Simulation summary

Sm5Ir2Bi in I4/mcm / r2SCAN, quasi-harmonic to first order, at constant pressure, with the electrons' part, if any / r2SCAN isobaric heat capacity at 300 K 205.6 J/(mol K)
FeCo4Al3 in Im-3m / r2SCAN, quasi-harmonic to first order, at constant pressure, with the electrons' part, if any / r2SCAN isobaric heat capacity at 300 K 177.6 J/(mol K)
Cu4ZnSn in F-43m / r2SCAN, quasi-harmonic to first order, at constant pressure, with the electrons' part, if any / r2SCAN isobaric heat capacity at 300 K 152.4 J/(mol K)
LiNi3 in Pm-3m / r2SCAN, quasi-harmonic to first order, at constant pressure, with the electrons' part, if any / r2SCAN isobaric heat capacity at 300 K 91.2 J/(mol K)
Sr5Sn2As6 in Pbam / r2SCAN+rVV10, quasi-harmonic to first order, at constant pressure, with the electrons' part, if any / r2SCAN isobaric heat capacity at 300 K 318 J/(mol K)
AlB2-type MnB2 / r2SCAN, quasi-harmonic to first order, at constant pressure, with the electrons' part, if any / r2SCAN isobaric heat capacity at 300 K 48.9 J/(mol K); vs expt.: heat capacity 53.6 J/(mol K) (hexagonal, 298.15 K)
MoTe3O9 in P31c / r2SCAN+rVV10, quasi-harmonic to first order, at constant pressure, with the electrons' part, if any / r2SCAN isobaric heat capacity at 300 K 251 J/(mol K)
YMgCo2Ni2 in Imm2 / r2SCAN, quasi-harmonic to first order, at constant pressure, with the electrons' part, if any / r2SCAN isobaric heat capacity at 300 K 144.6 J/(mol K)
Mg2SiO4 in Fd-3m / r2SCAN, quasi-harmonic to first order, at constant pressure, with the electrons' part, if any / r2SCAN isobaric heat capacity at 300 K 116.2 J/(mol K); vs expt.: heat capacity 117.2 J/(mol K) (powder, 306 K, differential scanning calorimetry)
CaDyScSe4 in P2/m / r2SCAN, quasi-harmonic to first order, at constant pressure, with the electrons' part, if any / r2SCAN isobaric heat capacity at 300 K 168.7 J/(mol K)
DyP in Fm-3m / r2SCAN, quasi-harmonic to first order, at constant pressure, with the electrons' part, if any / r2SCAN isobaric heat capacity at 300 K 46.8 J/(mol K)
WC-type VN / r2SCAN, quasi-harmonic to first order, at constant pressure, with the electrons' part, if any / r2SCAN isobaric heat capacity at 300 K 33.4 J/(mol K); vs expt.: VN (Fm-3m): heat capacity 38 J/(mol K) (298.16 K, low-temperature calorimetry)
Ag4Zn in Pnma / r2SCAN, quasi-harmonic to first order, at constant pressure, with the electrons' part, if any / r2SCAN isobaric heat capacity at 300 K 129.0 J/(mol K)
MgSc2O4 in Fd-3m / r2SCAN, quasi-harmonic to first order, at constant pressure, with the electrons' part, if any / r2SCAN isobaric heat capacity at 300 K 133.0 J/(mol K)
rock-salt HfC in Fm-3m / r2SCAN, quasi-harmonic to first order, at constant pressure, with the electrons' part, if any / r2SCAN isobaric heat capacity at 300 K 38.2 J/(mol K); vs expt.: heat capacity 37.4 J/(mol K) (B1)
thortveitite-type Sc2Si2O7 / r2SCAN, quasi-harmonic to first order, at constant pressure, with the electrons' part, if any / r2SCAN isobaric heat capacity at 300 K 183 J/(mol K)
perovskite GdScO3 / r2SCAN, quasi-harmonic to first order, at constant pressure, with the electrons' part, if any / r2SCAN isobaric heat capacity at 300 K 101.0 J/(mol K)
Mg3Ni3Al2 in P4/mmm / r2SCAN, quasi-harmonic to first order, at constant pressure, with the electrons' part, if any / r2SCAN isobaric heat capacity at 300 K 186.4 J/(mol K)
cubic BaF2 in Fm-3m / r2SCAN, quasi-harmonic to first order, at constant pressure, with the electrons' part, if any / r2SCAN isobaric heat capacity at 300 K 71.7 J/(mol K); vs expt.: heat capacity 71.1 J/(mol K) (300.7 K)
W2CoB2 in Immm / r2SCAN, quasi-harmonic to first order, at constant pressure, with the electrons' part, if any / r2SCAN isobaric heat capacity at 300 K 100.0 J/(mol K)
Mg2ZnN2 in I4/mmm / r2SCAN, quasi-harmonic to first order, at constant pressure, with the electrons' part, if any / r2SCAN isobaric heat capacity at 300 K 99.0 J/(mol K)
orthorhombic YAlO3 / r2SCAN, quasi-harmonic to first order, at constant pressure, with the electrons' part, if any / r2SCAN isobaric heat capacity at 300 K 91.5 J/(mol K); vs expt.: heat capacity 91.3 J/(mol K) (298 K, quoted from Aggarwal et al.)
MgNb2O4 in Pnnm / r2SCAN, quasi-harmonic to first order, at constant pressure, with the electrons' part, if any / r2SCAN isobaric heat capacity at 300 K 128.8 J/(mol K)
C15 CaNi2 / r2SCAN, quasi-harmonic to first order, at constant pressure, with the electrons' part, if any / r2SCAN isobaric heat capacity at 300 K 73.8 J/(mol K)
YB4 in P4/mbm / r2SCAN, quasi-harmonic to first order, at constant pressure, with the electrons' part, if any / r2SCAN isobaric heat capacity at 300 K 73.0 J/(mol K)
BaRh6B4 in P6/mmm / r2SCAN, quasi-harmonic to first order, at constant pressure, with the electrons' part, if any / r2SCAN isobaric heat capacity at 300 K 239 J/(mol K)
DyPaO4 in I41/amd / r2SCAN, quasi-harmonic to first order, at constant pressure, with the electrons' part, if any / r2SCAN isobaric heat capacity at 300 K 122.4 J/(mol K)
Ru7B3 in P63mc / r2SCAN, quasi-harmonic to first order, at constant pressure, with the electrons' part, if any / r2SCAN isobaric heat capacity at 300 K 219 J/(mol K)
inverse perovskite Eu3SnO / r2SCAN, quasi-harmonic to first order, at constant pressure, with the electrons' part, if any / r2SCAN isobaric heat capacity at 300 K 123.5 J/(mol K)
MgGe2Br6 in Pa-3 / r2SCAN, quasi-harmonic to first order, at constant pressure, with the electrons' part, if any / r2SCAN isobaric heat capacity at 300 K 221.4 J/(mol K)
SrGd2O4 in Pnma / r2SCAN, quasi-harmonic to first order, at constant pressure, with the electrons' part, if any / r2SCAN isobaric heat capacity at 300 K 152.6 J/(mol K)
Zr3Mn2Ga6 in Pmmn / r2SCAN, quasi-harmonic to first order, at constant pressure, with the electrons' part, if any / r2SCAN isobaric heat capacity at 300 K 267 J/(mol K)